{"formula": "C2N2Se3", "sg": "Pnma", "xc": "DD-RSH-CAM", "theoretical band gap Eg [eV]": 3.95}
{"formula": "Sc6Zn2O", "sg": "Fm-3m", "xc": "HSEsol", "theoretical band gap Eg [eV]": 0.00}
{"formula": "ordered In0.5Ga0.25Al0.25S", "sg": "I-4", "xc": "DFT-HSE06", "theoretical band gap Eg [eV]": 1.99}
{"formula": "Cr2WTiN2(110) surface", "sg": "P4mm", "case": "d_slab = 4.1 Å", "xc": "DFT (LDA)", "theoretical band gap Eg [eV]": 0.00}
{"formula": "NbOI3", "sg": "C2", "xc": "DFT-HSE06", "theoretical band gap Eg [eV]": 1.53}
{"formula": "SnTi23Zn12O60", "sg": "Cm", "xc": "DFT-r2SCAN", "theoretical band gap Eg [eV]": 3.04}
{"formula": "BiSc8SbTe6", "sg": "Fmm2", "case": "under uniaxial strain of +2% in the [010] direction", "xc": "DFT-HSE06", "theoretical band gap Eg [eV]": 0.00}
{"formula": "GaPd2Sc2(001) surface", "sg": "Immm", "case": "d_slab = 11.5 Å", "xc": "PBEsol+D3(BJ)+SOC", "theoretical band gap Eg [eV]": 0.00}
{"formula": "ordered Ga0.2Al0.8As0.2Sb0.8", "sg": "Cm", "xc": "HSE12s", "theoretical band gap Eg [eV]": 1.40}
{"formula": "AgNCO", "sg": "Cmcm", "case": "(010) biaxial strain, ε∥ = +1.6%, ε⊥ = 0", "experimental value": "unstrained AgNCO (Cmcm): optical gap 4.0 eV (optical)", "xc": "r2SCAN+D4", "theoretical band gap Eg [eV]": 2.38}
{"formula": "L12 FePt3", "sg": "Pm-3m", "case": "-1.6% biaxial strain in the (001) plane", "xc": "SCAN+rVV10", "remark": "not the ground state", "theoretical band gap Eg [eV]": 0.00}
{"formula": "FeLaCsS3", "sg": "P21/m", "xc": "r2SCAN+rVV10", "theoretical band gap Eg [eV]": 0.35}
{"formula": "LiRb2SbS4", "sg": "Fddd", "xc": "r2SCAN+rVV10", "theoretical band gap Eg [eV]": 2.36}
{"formula": "AuSiP", "sg": "R3m", "xc": "DFT-r2SCAN", "theoretical band gap Eg [eV]": 1.09}
{"formula": "ordered Cs1.5Rb0.5WS4", "sg": "P-3m1", "xc": "DFT-HSE06", "theoretical band gap Eg [eV]": 3.05}
{"formula": "CrO3", "sg": "P21/c", "experimental value": "CrO3 (phase not stated): optical gap 2.0 eV (crystalline phase)", "xc": "DFT-HSE06", "theoretical band gap Eg [eV]": 3.14}
{"formula": "Sn3AuPd4Ca2", "sg": "P-4m2", "xc": "DFT-r2SCAN", "theoretical band gap Eg [eV]": 0.00}
{"formula": "B33 TiNi", "sg": "Cmcm", "case": "ε_biax = -1% in the (001) plane", "experimental value": "unstrained TiNi (austenite, Pm-3m): band gap 0 eV (metallic, no gap)", "xc": "HSEsol", "theoretical band gap Eg [eV]": 0.00}
{"formula": "wurtzite-stannite Cu2ZnGeS4", "sg": "Pmn21", "experimental value": "band gap 2.1 eV (orthorhombic)", "xc": "DFT-HSE06", "theoretical band gap Eg [eV]": 1.83}
{"formula": "Ag8Sb5As3S16", "sg": "P1", "xc": "DFT-HSE06", "theoretical band gap Eg [eV]": 1.85}
{"formula": "In3Zr3Mg2", "sg": "C222", "xc": "vdW-DF2", "theoretical band gap Eg [eV]": 0.00}
{"formula": "Hf4AsGeN2", "sg": "P-6m2", "xc": "DFT-HSE06", "theoretical band gap Eg [eV]": 0.00}
{"formula": "VKI4", "sg": "P-1", "xc": "DFT-HSE06", "theoretical band gap Eg [eV]": 1.46}
{"formula": "Sn2AlPd8", "sg": "Immm", "xc": "DFT-r2SCAN", "theoretical band gap Eg [eV]": 0.00}